Computed values

zinc blende boron monophosphide, pressure: 20 GPa
functional: DFT-PBEsol
lattice constant a: 4.375 Å
density: 3.315 g/cm³
mean distance to the nearest neighbour: 1.894 Å
shortest distance from B to its first shell of neighbours: 1.894 Å
longest distance from B to its first shell of neighbours: 1.894 Å
change in volume: -9.359 %
measured: BP (cubic, F-43m) at ambient pressure: density 2.97 g/cm³ (theoretical density); BP (zincblende, F-43m) at ambient pressure: a = 4.54 Å (298 K)

Hf3Zr2N5 (space group R-3m, no. 166), under uniaxial strain of +1.5% in the [010] direction
functional: DFT-PBE
lattice constant a: 3.228 Å
lattice constant c: 39.32 Å
density: 10.96 g/cm³
mean distance to the nearest neighbour: 2.261 Å
shortest distance from Hf to its first shell of neighbours: 2.243 Å
longest distance from Hf to its first shell of neighbours: 2.287 Å

NiSi2 (space group Fm-3m), at 6 GPa
functional: DFT-PBEsol
lattice constant a: 5.327 Å
density: 5.048 g/cm³
mean distance to the nearest neighbour: 2.307 Å
shortest distance from Ni to its first shell of neighbours: 2.307 Å
longest distance from Ni to its first shell of neighbours: 2.307 Å
change in volume: -3.421 %
measured: NiSi2 (Fm-3m) at ambient pressure: density 4.83 g/cm³; NiSi2 (cubic, Fm-3m) at ambient pressure: a = 5.406 Å

InAl2As3 (space group I-4m2, no. 119)
functional: DFT-PBEsol
lattice constant a: 4.113 Å
lattice constant c: 17.42 Å
density: 4.436 g/cm³
mean distance to the nearest neighbour: 2.493 Å

orthorhombic silicon(IV) sulfide (space group Ibam, no. 72), (100) plane strained biaxially by -2.4%
functional: PBE+D3(BJ)
lattice constant a: 5.468 Å
lattice constant b: 9.294 Å
lattice constant c: 5.390 Å
density: 2.236 g/cm³
mean distance to the nearest neighbour: 2.132 Å
shortest distance from S to its first shell of neighbours: 2.132 Å
measured: SiS2 (Ibam): a = 5.564 Å (structure determination, on the paper's own axes); unstrained SiS2 (Ibam): density 2020 kg/m³, or 2.02 g/cm³ (298 K)

NbMo (space group Cmme, no. 67)
functional: DFT-PBEsol
lattice constant a: 3.190 Å
lattice constant b: 4.543 Å
lattice constant c: 9.017 Å
density: 9.601 g/cm³
mean distance to the nearest neighbour: 2.709 Å

rhombohedral elemental bismuth (space group R-3m, no. 166)
functional: DFT-PBEsol
lattice constant a: 4.528 Å
lattice constant c: 11.63 Å
density: 10.08 g/cm³
mean distance to the nearest neighbour: 3.080 Å
shortest distance from Bi to its first shell of neighbours: 3.080 Å
longest distance from Bi to its first shell of neighbours: 3.449 Å
measured: a = 4.547, c = 11.861 Å (X-ray diffraction), density 9.8 g/cm³ (A7, 293 K)

wurtzite magnesium selenide (space group P63mc, no. 186)
functional: DFT-PBEsol
lattice constant a: 4.220 Å
lattice constant c: 6.782 Å
density: 3.279 g/cm³
mean distance to the nearest neighbour: 2.569 Å
measured: a = 4.145, c = 6.723 Å (hexagonal); MgSe (rock salt, Fm-3m): density 4.21 g/cm³

HfZrTiN3 (space group I4mm, no. 107)
functional: DFT-PBEsol
lattice constant a: 3.143 Å
lattice constant c: 13.32 Å
density: 9.075 g/cm³
mean distance to the nearest neighbour: 2.166 Å

rhombohedral perovskite lanthanum aluminium oxide, pressure: 3 GPa
functional: DFT-r2SCAN
lattice constant a: 5.338 Å
lattice constant c: 13.04 Å
density: 6.624 g/cm³
mean distance to the nearest neighbour: 2.017 Å
shortest distance from Al to its first shell of neighbours: 1.891 Å
longest distance from Al to its first shell of neighbours: 1.891 Å
measured: LaAlO3 (rhombohedral perovskite, R-3c) at ambient pressure: density 6.51 g/cm³; LaAlO3 (rhombohedrally distorted perovskite, R-3c) at ambient pressure: a = 3.79 Å (pseudo-cubic cell)

ZnSnO3 (space group R32)
functional: DFT-PBE
lattice constant a: 5.346 Å
lattice constant c: 14.42 Å
density: 6.478 g/cm³
mean distance to the nearest neighbour: 2.056 Å
mean distance from Zn to its 3 nearest neighbours: 2.050 Å

hexagonal magnesium diboride
functional: DFT-PBEsol
lattice constant a: 3.066 Å
lattice constant c: 3.489 Å
density: 2.684 g/cm³
mean distance to the nearest neighbour: 2.009 Å
measured: a = 3.086, c = 3.521 Å (hexagonal, P6/mmm, powder, 300 K, diffraction), density 2.6 g/cm³

Pb2TiSnO6 (space group Pmm2, no. 25), (100) plane strained biaxially by -1%
functional: DFT-PBEsol
lattice constant a: 4.027 Å
lattice constant b: 7.856 Å
lattice constant c: 4.104 Å
density: 8.658 g/cm³
mean distance to the nearest neighbour: 2.045 Å
shortest distance from Ti to its first shell of neighbours: 1.781 Å

Mn2PI (space group P3m1, no. 156)
functional: DFT-PBEsol
remark: not the ground state
lattice constant a: 3.737 Å
lattice constant c: 7.517 Å
density: 4.890 g/cm³
mean distance to the nearest neighbour: 2.396 Å

GaAlN2 (space group P4/mmm, no. 123), under uniaxial strain of -2% in the [001] direction
functional: DFT-PBEsol
lattice constant a: 2.946 Å
lattice constant c: 4.060 Å
density: 5.877 g/cm³
mean distance to the nearest neighbour: 2.030 Å
shortest distance from Al to its first shell of neighbours: 2.030 Å
longest distance from Al to its first shell of neighbours: 2.083 Å

CuAu-ordered GaAlAs2, under uniaxial strain of +1.6% in the [001] direction
functional: DFT-PBEsol
lattice constant a: 3.991 Å
lattice constant c: 5.750 Å
density: 4.470 g/cm³
mean distance to the nearest neighbour: 2.459 Å
shortest distance from As to its first shell of neighbours: 2.459 Å
longest distance from As to its first shell of neighbours: 2.460 Å

CdCl2 (cadmium dichloride) (space group R-3m, no. 166), pressure: 6 GPa
functional: PBE+D3(BJ)
lattice constant a: 3.722 Å
lattice constant c: 16.09 Å
density: 4.730 g/cm³
mean distance to the nearest neighbour: 2.595 Å
shortest distance from Cl to its first shell of neighbours: 2.595 Å
longest distance from Cl to its first shell of neighbours: 2.595 Å
measured: CdCl2 (CdCl2 type, R-3m) at ambient pressure: a = 3.845, c = 17.457 Å; CdCl2 (rhombohedral, R-3m) at ambient pressure: density 4.08 g/cm³ (298 K)

Al2NP (space group R-3m, no. 166)
functional: DFT-PBEsol
lattice constant a: 3.145 Å
lattice constant c: 16.56 Å
density: 3.476 g/cm³
mean distance to the nearest neighbour: 2.219 Å

fcc strontium
functional: DFT-PBEsol
lattice constant a: 5.919 Å
density: 2.807 g/cm³
mean distance to the nearest neighbour: 4.185 Å
mean distance from Sr to its 12 nearest neighbours: 4.185 Å
measured: a = 6.087 Å (293 K), density 2.63 g/cm³ (fcc, 293 K)

delafossite CuGaO2 (space group R-3m), -1% biaxial strain in the (0001) plane
functional: DFT-PBEsol
lattice constant a: 2.944 Å
lattice constant c: 17.22 Å
density: 6.370 g/cm³
mean distance to the nearest neighbour: 1.881 Å
shortest distance from O to its first shell of neighbours: 1.846 Å
longest distance from O to its first shell of neighbours: 1.984 Å
measured: unstrained CuGaO2 (R-3m): density 6.034 g/cm³ (X-ray); unstrained CuGaO2 (delafossite, R-3m): a = 2.977, c = 17.171 Å

AlBNP (space group P3m1, no. 156)
functional: DFT-PBEsol
lattice constant a: 3.155 Å
lattice constant c: 5.306 Å
density: 3.005 g/cm³
mean distance to the nearest neighbour: 1.766 Å
shortest distance from B to its first shell of neighbours: 1.593 Å
longest distance from B to its first shell of neighbours: 1.593 Å

GaBP2 (space group R3m, no. 160), (0001) plane strained biaxially by +1%
functional: PBE+D3(BJ)
lattice constant a: 3.542 Å
lattice constant c: 17.55 Å
density: 3.724 g/cm³
mean distance to the nearest neighbour: 2.074 Å
shortest distance from B to its first shell of neighbours: 1.953 Å
longest distance from B to its first shell of neighbours: 2.130 Å

In3Ga3As5Sb (space group P3m1, no. 156), point defect Ge_{As} (site 1 of 5), substituted fraction x = 1/20
functional: DFT-r2SCAN
lattice constant a: 4.199 Å
lattice constant c: 20.93 Å
mean distance from the doped site to its 4 nearest neighbours: 2.499 Å
change in volume per atom: -0.245 %

vacancy-ordered double perovskite cesium chlorostannate (space group Fm-3m, no. 225), pressure: 3 GPa
functional: DFT-PBEsol
lattice constant a: 9.821 Å
density: 4.187 g/cm³
mean distance to the nearest neighbour: 2.665 Å
shortest distance from Cl to its first shell of neighbours: 2.434 Å
longest distance from Cl to its first shell of neighbours: 2.434 Å
change in volume: -14.47 %
measured: Cs2SnCl6 (K2PtCl6 type, Fm-3m) at ambient pressure: a = 10.35 Å

MgLu (space group R-3m, no. 166)
functional: DFT-PBEsol
lattice constant a: 5.196 Å
lattice constant c: 6.382 Å
density: 6.652 g/cm³
mean distance to the nearest neighbour: 3.183 Å
mean distance from Lu to its 8 nearest neighbours: 3.185 Å

rutile tin(IV) oxide (space group P42/mnm, no. 136), (001) plane strained biaxially by -1.6%
functional: DFT-PBEsol
lattice constant a: 4.699 Å
lattice constant c: 3.260 Å
density: 6.954 g/cm³
mean distance to the nearest neighbour: 2.038 Å
shortest distance from O to its first shell of neighbours: 2.038 Å
longest distance from O to its first shell of neighbours: 2.075 Å
measured: unstrained SnO2 (cassiterite, P42/mnm): a = 4.754 Å, density 6.99 g/cm³ (pure material)

Pd (palladium)
functional: DFT-PBEsol
lattice constant a: 3.873 Å
density: 12.17 g/cm³
mean distance to the nearest neighbour: 2.738 Å
mean distance from Pd to its 12 nearest neighbours: 2.738 Å
measured: a = 3.89 Å (fcc, 298 K), density 11.97 g/cm³ (fcc, 293 K)

Cr3Si-type V3Ge
functional: DFT-PBEsol
lattice constant a: 4.703 Å
density: 7.199 g/cm³
mean distance to the nearest neighbour: 2.421 Å
measured: a = 4.77 Å (A15)

full-Heusler TiNi2Sn, pressure: 6 GPa
functional: DFT-PBEsol
lattice constant a: 5.974 Å
density: 8.845 g/cm³
mean distance to the nearest neighbour: 2.587 Å
shortest distance from Sn to its first shell of neighbours: 2.587 Å
longest distance from Sn to its first shell of neighbours: 2.587 Å
change in volume: -3.145 %
measured: TiNi2Sn (AlCu2Mn type, Fm-3m) at ambient pressure: density 8.35 g/cm³ (powder, X-ray density); TiNi2Sn (Fm-3m) at ambient pressure: a = 6.09 Å

Mo4S2Se3Te3 (space group P3m1, no. 156), point defect Bi_{Te} (site 1 of 3), substituted fraction x = 1/9
functional: rev-vdW-DF2
lattice constant a: 3.341 Å
lattice constant c: 26.64 Å
mean distance from the doped site to its 3 nearest neighbours: 2.909 Å
change in volume per atom: -0.029 %

SrCd (space group Pm-3m)
functional: DFT-PBEsol
lattice constant a: 3.980 Å
density: 5.269 g/cm³
mean distance to the nearest neighbour: 3.447 Å
shortest distance from Cd to its first shell of neighbours: 3.447 Å
longest distance from Cd to its first shell of neighbours: 3.447 Å
measured: a = 4.011 Å (CsCl type)

SbVP2Cl2 (space group P-6m2)
functional: PBE+D3(BJ)
lattice constant a: 3.532 Å
lattice constant c: 12.07 Å
density: 3.890 g/cm³
mean distance to the nearest neighbour: 2.587 Å